First-principles data

We ran HSE06 on C₁₀H₁₈O₁₀Sr [P1̄, No. 2] and found that its theoretical band gap Eg is 6.5 eV.

When alpha-MgH2 [P42/mnm] is calculated with vdW-DF3-opt2, the volume is 10 Å^3/atom. Experimentally, MgH2 (P42/mnm) has a volume of 10.27 Å³/atom (diffraction).

We ran r2SCAN+rVV10 on non-crystalline La₀.₅₄Hf₀.₄₆O₁.₇₃ (remark: a learned potential made the glass; this method failed its lab check; its conductivities tend to be low) and found that its AF thermal conductivity at 600 K is 0.829 W/mK.

When cubic pyrochlore Ca₂Ta₂O₇(100) grown on monoclinic TaON(100) is calculated with r2SCAN+rVV10, the separation work is 1.40 J m-2, the shortest interatomic distance across the interface is 1.88 angstrom and the potential step due to the interface dipole is 0.138 eV.

When S_Se (3-fold site) in AgSe₃I [Pmna, No. 53] (1 in every 24 substituted) is calculated with r2SCAN, the substitutional energy is 0.1 eV.

When the cesium rubidium lanthanum oxide CsRbLa₂O₄ [P6̄m2, No. 187] ((0001) plane strained biaxially by +3%) is calculated with r2SCAN, the static εr is 25.

We ran r2SCAN on amorphous Hf57La43 oxide (remark: a learned potential made the glass) and found that its static relative permittivity is 23.586.

When a (1 1 1) slab of anhydrous magnesium sulfate [Cmcm, No. 63] (terminated by half a plane of Mg over O, 2 O, S and MgO) is calculated with r2SCAN, the occupied surface-state level above the bulk VBM is 0.98 eV, the unoccupied surface-state position below the conduction band edge is 0.14 eV and the scalar surface stress ½ Tr f (positive if tensile) is -0.6 N/m.

When the thallium cerium yttrium telluride Tl₃CeY₂Te₆ [C2/m, No. 12] is calculated with r2SCAN+rVV10, the formation energy from the elements is -1.2 eV atom⁻¹.

When SrGa2SnO6 [R-3] is calculated with r2SCAN, the static εr is 10.

When a-Zr₀.₈₁Co₀.₁₉ is calculated with r2SCAN (remark: a learned potential made the glass), the mass density ρm is 6.84 g cm⁻³.

When free holes in KNaSO₄ [P3m1, No. 156] is calculated with HSE06 + spin-orbit coupling (remark: The holes are so heavy that they may hop rather than move in bands, which the calculation assumes), the S (900 K, doping 1e+18 cm⁻³) is 891 μV K⁻¹, the S (900 K, doping 1e+19 cm⁻³) is 692 μV K⁻¹, the S (900 K, doping 1e+20 cm⁻³) is 494 μV K⁻¹ and the S (900 K, doping 1e+21 cm⁻³) is 296 μV K⁻¹.

We ran r2SCAN+rVV10 on the barium gallium antimonide BaGaSb [P3m1, No. 156] (T = 300 K) and found that its κ_lat is 6.0 W/mK, its lattice contribution to thermal conductivity in the isotopically pure limit is 6.0 W/mK, its lattice contribution to the thermal conductivity with 100 nm grains is 4.5 W/mK, its phonon thermal diffusivity is 4.7 mm²/s, its CV is 1.27 MJ/(m³ K) and its heat-capacity-weighted anharmonic linewidth-to-frequency ratio in percent is 1.3.

We ran r2SCAN on intermetallic Zn₃In₃Ga₈ [Immm, No. 71] and found that its Zn 3d PDOS at EF (states/eV/Zn atom) is 0.012, its In 5s PDOS at EF (states/eV/In atom) is 0.15, its In 5p PDOS at EF (states/eV/In atom) is 0.27, its Ga 4s PDOS at EF (states/eV/Ga atom) is 0.085 and its Ga 4p PDOS at EF (states/eV/Ga atom) is 0.30.

When the rubidium sodium indium bromide Rb₂NaInBr₆ [I4/m, No. 87] is calculated with r2SCAN+rVV10, the energy above the convex hull is 6 meV atom⁻¹, the cohesive energy is 3.02 eV atom⁻¹ and the crystallographic density Dx is 4.04 g cm⁻³.

When HfZr₃C₂S₂ [P3m1, No. 156] is calculated with r2SCAN, the bulk modulus B is 175 GPa.

When intermetallic BaIn₆Bi₄ [P6̄m2, No. 187] is calculated with r2SCAN+rVV10, the interband imaginary permittivity ε″ at 0.5 eV is 87, the interband imaginary permittivity ε″ at 0.75 eV is 56, the interband imaginary permittivity ε″ at 1 eV is 51, the interband imaginary permittivity ε″ at 1.25 eV is 41, the interband imaginary permittivity ε″ at 1.5 eV is 37 and the interband imaginary permittivity ε″ at 2 eV is 35.

When In on Cd's site in NaCdAs [Pnma] (in the growth that favours it most) is calculated with r2SCAN with HSE06 band edges, the defect formation energy ΔHD,q (q = +1, EF = EV) is -0.28 eV and the defect formation energy ΔHD,q (q = 0, EF = EV) is -0.05 eV.

We ran r2SCAN on intermetallic Ti₂AgSn [P4/mmm, No. 123] and found that its number of electrons in occupied 3d states per Ti atom is 2.9, its band center ε_3d − EF of occupied Ti states is -1.70 eV, its number of electrons in occupied 4d states per Ag atom is 9.7, its band center ε_4d − EF of occupied Ag states is -5.52 eV, its number of electrons in occupied 5s states per Sn atom is 1.4 and its band center ε_5s − EF of occupied Sn states is -8.33 eV.

When a (0 1 0) slab of intermetallic BaAg₅Ga₂ [Immm, No. 71] (11.3-Å-thick slab) is calculated with HSE06 (remark: doubtful: it includes the strain energy of another functional's geometry), the surface energy per unit area is 0.7 J m-2.

When intermetallic MnAl₃ [I4/mmm, No. 139] is calculated with r2SCAN, the shear modulus G is 73 GPa and the Young modulus is 168 GPa.

When Mg2SbS [R-3m] is calculated with r2SCAN, the interband imaginary permittivity ε″ at 0.5 eV is 0.04, the interband imaginary permittivity ε″ at 0.75 eV is 0.13, the interband imaginary permittivity ε″ at 1 eV is 0.21, the interband imaginary permittivity ε″ at 1.25 eV is 3.0, the interband imaginary permittivity ε″ at 1.5 eV is 8.5 and the interband imaginary permittivity ε″ at 2 eV is 4.2.

We ran derived from HSE06, and from the Bethe-Salpeter equation (on r2SCAN's bands, from G0W0's gap), with any spin-orbit correction on ferroelectric LiTaO3 [R3c] and found that its first bright exciton energy with spin-orbit correction is 5.30 eV.

We ran B3LYP on CdI2-type SiS2 [P-3m1] and found that its theoretical Eg^dir is 3.442 eV.

When a (1 1 0) slab of intermetallic Fe₂Ir [C2/m, No. 12] (5.3-Å-thick slab) is calculated with HISS, the theoretical band gap Eg is 0.0 eV.

When V_O in CaMg(AsO₄)F [C2/c, No. 15] (Wyckoff site 8f, x = 0.18, y = 0.44, z = 0.92) is calculated with r2SCAN with HSE06 band edges (remark: further charges may be stable), the zero-phonon transition energy for electron capture by the q = +2 defect is 3.18 eV, the Franck-Condon shift dFC for capture of an electron by a center of charge +2 is 2.69 eV, the average vibrational quantum for electron capture by a centre of charge +2 is 21 meV, the HR factor S, lower limit (e⁻ capture, charge state +2) is 126.7 and the classical ΔEb for nonradiative electron capture at charge +2 is 0.02 eV.

We ran r2SCAN + spin-orbit coupling on free holes in Ba₂Cu₂TeSF₂ [P4mm, No. 99] and found that its S (600 K, doping 1e+18 cm⁻³) is 621 μV K⁻¹, its S (600 K, doping 1e+19 cm⁻³) is 424 μV K⁻¹, its S (600 K, doping 1e+20 cm⁻³) is 235 μV K⁻¹ and its S (600 K, doping 1e+21 cm⁻³) is 99 μV K⁻¹.

When BiCo₂BP₂O₁₀ [P2₁/m, No. 11] (T = 300 K) is calculated with r2SCAN+U, the frequency at which the normalised accumulated lattice thermal conductivity reaches 50% is 51 cm^-1 and the frequency at which the normalised accumulated lattice thermal conductivity reaches 90% is 182 cm^-1.

We ran Boltzmann equation in r2SCAN, with Si's mass set to 12 on SiC₇ [P4̄3m, No. 215] (temperature: 300, grain: 20, mass of: Si, mass: 12.0) and found that its wave-like tunneling fraction of the lattice thermal conductivity at 300 K from the Boltzmann transport equation in r2SCAN with the mass of one element altered is 0.00 %, its Γ_4ph/Γ_total of heat-carrying phonons at 300 K (r2SCAN, BTE, mass of one element changed) is 1.0 %, its Λ50 at 300 K (phonon BTE, r2SCAN, mass of one element changed) is 159.0 nm, its lattice thermal conductivity along the a axis at 300 K from the Boltzmann transport equation in r2SCAN with the atomic mass of one element changed is 315.17 W/mK, its κL along b at 300 K (r2SCAN, phonon BTE, modified mass for one element) is 315.17 W/mK and its c-axis lattice thermal conductivity at 300 K from the Boltzmann transport equation in r2SCAN with the atomic mass of one element altered is 315.17 W/mK.

We ran HSE06 on MgMn₂SSe₂ [Imm2, No. 44] (remark: not the ground state) and found that its Voigt–Reuss–Hill shear modulus is 16.84 GPa, its isotropic Young's modulus in the Voigt–Reuss–Hill (VRH) scheme is 45.78 GPa, its maximum spin magnetic moment on a single atom is 4.598 Bohr magnetons, its Voigt-Reuss-Hill Poisson ratio ν_VRH is 0.360, its longitudinal sound velocity vl (polycrystalline) is 4.633 km/s and its polycrystalline shear wave velocity is 2.169 km/s.

We ran r2SCAN on Mg4PtZn3 [P4/mmm] and found that its abs. cross section per particle volume (small sphere in water, 400–700 nm) is 9.7 μm²/μm³ and its abs. cross section per particle volume (small sphere in water, 700–1350 nm) is 1.5 μm²/μm³.

When intermetallic Ir₇Ru [P6̄m2, No. 187] is calculated with OFR2, the density of states within about 0.4 eV of the Fermi energy is 1.147 states/eV per atom and the alloy formation energy referenced to the P63/mmc phases of ruthenium and iridium is -29.25 meV atom⁻¹.